Computed values

Task: estimate the r²SCAN+rVV10 result for CaZnN (#129).
Answer: mass density 4.29 g/cm³, decomposition energy ΔEd (compound minus competing phases) 140 meV/atom, E_coh 3.53 eV/atom and electronic density of states at the Fermi level N(EF) 0.42 per eV per atom

Task: estimate the r²SCAN+rVV10 result for CuZnI₃ (#20).
Answer: magnetic moment 0.00 Bohr magnetons per atom

Task: estimate the PBE result for TiNbC (P3m1).
Answer: density of states N(E) averaged over approximately EF ± 0.2 eV 1.018 states/eV per atom and avg. Fermi velocity vF 2.508 10⁵ m/s

Task: estimate the PBEsol result for ordered Ga₀.₅Al₀.₅P (#156) (at 4 GPa).
Answer: frequency of the lowest Γ-point optical mode (negative values denote imaginary frequencies) 79.59 cm⁻¹, κl,avg (300 K) 52.41 W/mK, κL (⊥ c, 300 K) 56.84 W/mK, κL,c(300 K) 43.57 W/mK and average lattice thermal conductivity of the isotopically pure crystal at 300 K 53.83 W/mK

Q: What does r2SCAN give for CuCrF₆ (#148)?
A: The largest atomic magnetic moment is 2.04 μB, the μ0M is 0.13 T and the energy gain of the FM state over the most stable alternative spin configuration is -89 meV per magnetic atom.

Task: estimate the PET-MAD-S 1.6 (machine-learned potential) result for Al3P2As (Imm2).
Answer: frequency of the lowest Γ-point optical mode (negative values denote imaginary frequencies) 116.5 cm⁻¹, κl,avg (300 K) 52.96 W/mK and average lattice thermal conductivity of the isotopically pure crystal at 300 K 52.96 W/mK

Q: What does r2SCAN give for Sn2PN3 (Cmc21)?
A: The magnetic moment is 0.00 Bohr magnetons per atom.

Q: What does r2SCAN give for PbTh2N2 (I4/mmm)?
A: The decomposition energy ΔEd (compound minus competing phases) is -24 meV/atom.

Task: estimate the PBEsol result for CaMnTc₂O₆ (#146) (compare: mixture).
Answer: PBEsol equilibrium volume 11.10 Å3/atom, energy of formation ΔEf (GGA-PBEsol) -1.741 eV/atom and largest atomic magnetic moment calculated with the PBEsol functional 3.88 μB

Task: estimate the r²SCAN+rVV10 result for NiO(OH) (#31).
Answer: largest atomic magnetic moment 0.95 μB, μ0M 0.41 T, magnitude of the spin polarization at the Fermi level 100 % and energy gain of the FM state over the most stable alternative spin configuration 46 meV per magnetic atom

Q: What does r2SCAN give for CsMnCrSe₂ (#131)?
A: The magnetic moment is 0.00 Bohr magnetons per atom.

Q: What does r2SCAN give for Os₂Al₂Si (#139)?
A: The mass density is 11.58 g/cm³, the E_coh is 6.08 eV/atom and the electronic density of states at the Fermi level N(EF) is 0.04 per eV per atom.

Task: estimate the PET-OMAD-S (machine-learned potential) result for In2AlPAs2 (I-4m2).
Answer: VRH shear modulus G 29.19 GPa, E_VRH 75.63 GPa, second-order elastic constant C11 108.4 GPa, second-order elastic constant C12 27.73 GPa, second-order elastic constant C13 48.82 GPa and second-order elastic constant C33 86.61 GPa

Task: estimate the r2SCAN result for CaLuAu₂ (#225).
Answer: cell volume per atom 22.1 Å3/atom

Measurements on Mg2FeH6 (Fm-3m) find a formation enthalpy of -0.2674 eV/atom.
Q: What does PBE give for Mg₂FeH₆ (#225)?
A: The heat of formation is -0.29 eV/atom.

Q: What does r2SCAN give for CsSbO₂ (#81)?
A: The heat of formation is -1.60 eV/atom.

Q: What does r2SCAN give for Ca2TaN3 (C2/m)?
A: The mass density is 6.53 g/cm³ and the E_coh is 5.87 eV/atom.

Q: What does HSE06 give for threefold vacancy beside Mg in HfO2 at Δμ(O) = −2 eV (remark: Fermi level 2 eV below the conduction edge)?
A: The ΔE_form is 2.04 eV.

When Ag3PO4 (P-43n) is measured, the volume is 13.68 Å³/atom (diffraction).
Q: What does r2SCAN give for Ag₃PO₄ (#160)?
A: The cell volume per atom is 14.1 Å3/atom.

Q: What does optB88-vdW give for a free-standing 2D crystal of CuScAsCl (#160) (3 layers)?
A: The cleavage energy Ecl is 0.40 J/m2.

Q: What does PBEsol give for ordered PbTe₀.₅S₀.₅ (#123)?
A: The VRH shear modulus G is 28.57 GPa, the E_VRH is 72.38 GPa, the Voigt-Reuss-Hill Poisson ratio ν_VRH is 0.267, the polycrystalline longitudinal sound velocity is 3.346 km s⁻¹, the aggregate shear-wave velocity VS is 1.888 km s⁻¹ and the Debye temperature from elastic wave velocities is 201.8 K.

Task: estimate the r²SCAN+rVV10 result for TlSbP2Se6 (Pc).
Answer: heat of formation -0.25 eV/atom

Task: estimate the PET-OMAD-S (machine-learned potential) result for Heusler LiRhGa₂.
Answer: VRH shear modulus G 36.10 GPa, E_VRH 98.05 GPa, second-order elastic constant C11 126.7 GPa, second-order elastic constant C12 109.3 GPa, second-order elastic constant C44 83.25 GPa and Voigt-Reuss-Hill Poisson ratio ν_VRH 0.358

Task: estimate the r2SCAN result for BaRhSn₃ (#107).
Answer: width of the hyperbolic energy window 0.00 eV, chroma C* 2, L* 75, a* -1, yellowness (b*) -2 and smallest principal value of ħω_p 3.46 eV

Task: estimate the r²SCAN+rVV10 result for ZnAl₂O₄ spinel (#227).
Answer: magnetic moment 0.00 Bohr magnetons per atom

Task: estimate the r²SCAN+rVV10 result for InSb2Se4Br (C2/m).
Answer: conduction-band density of states effective mass 0.53 m_0, effective electron mass mn* in the direction of lowest mass 0.17 m_0, m*e along the heaviest axis 0.71 m_0, splitting between the lowest and next conduction bands at the conduction band minimum 0.42 eV, DOS effective mass md* for holes 1.25 m_0 and effective hole mass mh* along the direction of smallest mass 0.56 m_0

When CaMg(CO3)2 (R-3) is measured, the density is 2.86 g/cm³.
Q: What does HSE06 give for CaMg(CO3)2 (R32)?
A: The calculated direct band gap is 7.34 eV and the mass density is 2.79 g/cm³.

Task: estimate the r2SCAN result for Mn₃Al (#139).
Answer: largest atomic magnetic moment 3.61 μB, μ0M 0.44 T, magnitude of the spin polarization at the Fermi level 79 % and energy gain of the FM state over the most stable alternative spin configuration -146 meV per magnetic atom

Q: What does r²SCAN+rVV10 give for Tl₂CdSnTe₄ (#121)?
A: The heat of formation is -0.38 eV/atom.

Task: estimate the r²SCAN+rVV10 result for Na3Li2Bi4 (I4/mmm).
Answer: solar-weighted absorptance of a planar surface 28 %, localised surface plasmon Q factor (−ε1/ε2) for 555 nm light 5.78, reflectivity at 555 nm 72 % and ΔR between polarizations at 555 nm 72 points

Task: estimate the r2SCAN result for CsIF₆ (#225).
Answer: mass density 2.48 g/cm³, decomposition energy ΔEd (compound minus competing phases) 48 meV/atom and E_coh 2.91 eV/atom

Q: What does SevenNet-0 (machine-learned potential) give for tetragonal BaO₂ (+2.4% biaxial strain in the (001) plane, other dimensions held)?
A: The frequency of the lowest Γ-point optical mode (negative values denote imaginary frequencies) is 119.1 cm⁻¹.